- GdAlO3 perovskite (Pnma), pH: 7: a Pourbaix diagram (r2SCAN, with tabulated energies of ions and oxides) driving force to decompose in water at pH 7 and 0 V 0.08 eV per atom, share of its atoms other than O and H that dissolve or leave as gas at pH 7 and 0 V 50 %